Simulation summary

Task: estimate the DFT (r2SCAN) result for SrLaRh5As2 (P4/mmm).
Answer: reflectance (450 nm) 47 %, reflectance (550 nm) 55 %, reflectance (633 nm) 60 % and reflectance (650 nm) 60 %

Task: estimate the DFT (LDA) result for Cu₇Sn₃ (C2/m).
Answer: density of states within about 0.2 eV of the Fermi level 0.304 states/eV per atom

Q: What does r²SCAN+rVV10 give for Cs₃Np₃ZrSe₈ (R3̄m)?
A: The calculated band gap is 0.4 eV.

Task: estimate the r²SCAN+SOC result for Cu₂BeSiTe₄ (I4̄2m) (remark: The undoped crystal's own electrons and holes change the coefficient by 10 μV/K or more up to 10¹⁸ per cm³ at 300 K, up to 10¹⁹ at 600 K and up to 10²⁰ at 900 K, and the second set's often at heavier doping and lower temperature too. Those values, of which some even have their sign reversed, hang on the gap, and on giving electrons and holes the same relaxation time. r2SCAN usually makes a gap too narrow. HSE06 gives these bands a gap of 0.64 eV).
Answer: undoped Seebeck coefficient (a, 300 K) -66 μV/K, undoped Seebeck coefficient (a, 600 K) -75 μV/K, undoped Seebeck coefficient (a, 900 K) -61 μV/K, undoped Seebeck coefficient (c, 300 K) 8 μV/K, undoped Seebeck coefficient (c, 600 K) 58 μV/K and undoped Seebeck coefficient (c, 900 K) 110 μV/K

Task: estimate the DFT (r2SCAN) result for Co2Ge3 (C2/c).
Answer: mean energy of a set of vacancies 1.64 eV

Q: What does DFT (r2SCAN) give for FeIr3Al2 (P4/mmm)?
A: The plasma frequency is 4.34 eV, the rms Fermi velocity is 6.63 ×10⁵ m/s, the resistivity times mean free path is 20.7 ×10⁻¹⁶ Ω m², the lowest plasma frequency is 3.03 eV, the highest plasma frequency is 4.87 eV and the resistivity times mean free path along best axis is 15.9 ×10⁻¹⁶ Ω m².

Task: estimate the DFT (LDA) result for YScCu₂Ga₂ (P3̄m1).
Answer: density of states within about 0.2 eV of the Fermi level 0.499 states/eV per atom

Task: estimate the DFT (r2SCAN) result for Ni8Ga (I4/mmm).
Answer: states at the Fermi level 0.91 per eV per atom

Q: What does DFT (r2SCAN) give for the (011̄2) face of Er₂Rh₃Si (R3̄m) (RhSi-terminated, with Er beneath)?
A: The work function is 4.1 eV.

Q: What does r²SCAN with HSE06 band edges give for a Ge vacancy defect (Vac_Ge) in Sn₃GeO₈ (Immm) (remark: further charges may be stable)?
A: The emission width at 300 K (electron capture at charge +1) is 0.53 eV.

Q: What does DFT (r2SCAN) give for Pd₂AgSn₈ (C2/m)?
A: The calculated band gap is 0.0 eV.

Task: estimate the r²SCAN+rVV10 result for amorphous Si29Se71 (remark: a learned potential made the glass; this method failed its lab check; its conductivities tend to be low).
Answer: Allen-Feldman thermal conductivity (100 K) 0.123 W/(m K), Allen-Feldman thermal conductivity (150 K) 0.137 W/(m K), Allen-Feldman thermal conductivity (200 K) 0.146 W/(m K), Allen-Feldman thermal conductivity (250 K) 0.152 W/(m K), Allen-Feldman thermal conductivity (400 K) 0.160 W/(m K) and Allen-Feldman thermal conductivity (500 K) 0.162 W/(m K)

Q: What does DFT (r2SCAN) give for the (100) face of G-phase Nb₆Ni₁₆Si₇ (terminated by half a layer of Si, with Nb beneath)?
A: The work function is 4.9 eV.

Task: estimate the r²SCAN+rVV10 result for the (010) face of CdZn₄Te₄Se (Imm2) (Te-terminated, with Zn and Zn beneath, from the bulk band edges).
Answer: surface electron affinity 3.9 eV

Task: estimate the DFT (PBEsol) result for PtAg₃ (R3̄m).
Answer: elastic Debye temperature 256.1 K

Task: estimate the r²SCAN+rVV10 result for Cu substituting for Rh in Rh2Pd (I4/mmm) (1 in 18).
Answer: substitution energy 0.1 eV

Task: estimate the r²SCAN+U result for Cs3Rb3NiF8 (R-3m).
Answer: hole mass (in the ab plane) 14 m_e and hole mass (along c) 9.9 m_e

Task: estimate the DFT (PBEsol) result for BaZrO₃ (R3̄) (remark: without LO-TO splitting).
Answer: top optical phonon 642 cm-1
In experiments on BaZrO3 (cubic perovskite, Pm-3m), the highest zone-centre phonon is 516 cm⁻¹ (single crystal, infrared reflectivity with Kramers-Kronig analysis).

Q: What does DFT (r2SCAN) give for CaNi₂Al₉ (P6/mmm)?
A: The volume is 17 Å³/atom.

Task: estimate the hybrid DFT (HSE06) result for Se on O's site in amorphous Ta2O5 (mean over sites) (remark: this method failed its lab check; a learned potential made the glass).
Answer: transition level above valence band (+2/0) 2.73 eV and transition level below conduction band (+2/0) 2.16 eV

Q: What does PET-OMat-S (machine-learned potential) give for Be₄CdTe₅ (I4̄m2) (ε_[001] = +0.8%, uniaxial)?
A: The lowest optical phonon at the zone centre (negative if imaginary) is 42.18 cm⁻¹.

Q: What does DFT (r2SCAN) give for Ca2SbN3 (C2/c)?
A: The energy of formation is -0.7 eV/atom.

Q: What does r²SCAN shifted to the HSE06 gap give for Tl₃AgCr₄O₁₄ (C2/c)?
A: The onset of direct absorption at 1 per μm is 2.86 eV, the calculated onset above band gap is 0.01 eV, the onset of direct absorption at 10 per μm is 2.92 eV, the direct absorption at 589 nm is 0.00 per μm and the efficiency of an ideal solar cell 0.5 μm thick by direct absorption is 6.2 %.

Q: What does DFT (r2SCAN) give for BaNiAuSn₂ (P4/nmm)?
A: The resistivity times mean free path along worst axis is 18.9 ×10⁻¹⁶ Ω m².

Task: estimate the r²SCAN and r²SCAN+rVV10 result for Sr₅OS₄ (I4) (remark: signs depend on the cell's orientation).
Answer: ions' part of the Pockels coefficient (r51) 0.74 pm/V, ions' part of the Pockels coefficient (r13) 0.67 pm/V, ions' part of the Pockels coefficient (r33) 0.15 pm/V and ions' part of the Pockels coefficient (r41) -0.04 pm/V

Task: estimate the DFT (r2SCAN) result for SrSiF₆ (R3̄).
Answer: field gradient Vzz (F) 11.8 ×10²¹ V/m² and field gradient's asymmetry (F) 0.11

Task: estimate the DFT (r2SCAN) result for NbPd₈Zn₂ (C2/m).
Answer: colour CIELAB (L*) 84, colour CIELAB (a*) -2, colour CIELAB (b*) 1 and colour CIELAB (C*) 2

Q: What does r²SCAN+SOC give for free holes in K₃Nb₃O₆(BO₃)₂ (P31m) (remark: The holes are so heavy that they may hop rather than move in bands, which the calculation assumes)?
A: The Seebeck coefficient at 900 K (doping 1e+18 per cm³) is 922 μV/K, the Seebeck coefficient at 900 K (doping 1e+19 per cm³) is 724 μV/K, the Seebeck coefficient at 900 K (doping 1e+20 per cm³) is 526 μV/K and the Seebeck coefficient at 900 K (doping 1e+21 per cm³) is 328 μV/K.

Task: estimate the r²SCAN+rVV10 shifted to the HSE06 gap result for C₁₂H₁₃N₂O₈V (P1̄).
Answer: onset of direct absorption at 1 per μm 4.46 eV, calculated onset above band gap 0.07 eV, onset of direct absorption at 10 per μm 4.91 eV, direct absorption at 589 nm 0.00 per μm and efficiency of an ideal solar cell 0.5 μm thick by direct absorption 0.0 %

Q: What does DFT (r2SCAN) give for Mg2Si (Fm-3m) (+3% biaxial strain in the (110) plane) (remark: without LO-TO splitting)?
A: The top optical phonon is 281 cm-1.
When unstrained Mg2Si (Fm-3m) is measured, the highest zone-centre phonon is 267 cm⁻¹ (at 300 K).

Q: What does DFT (r2SCAN) give for Pd₂AgBi (Fm3̄m)?
A: The permittivity at 633 nm (ε1) is 3.4 and the permittivity at 633 nm (ε2) is 10.

Task: estimate the DFT (PBEsol) result for MgPb₂S₂Se (P3̄m1).
Answer: calculated widest gap near the Fermi level 0.226 eV and calculated gap between filled and empty levels 0.226 eV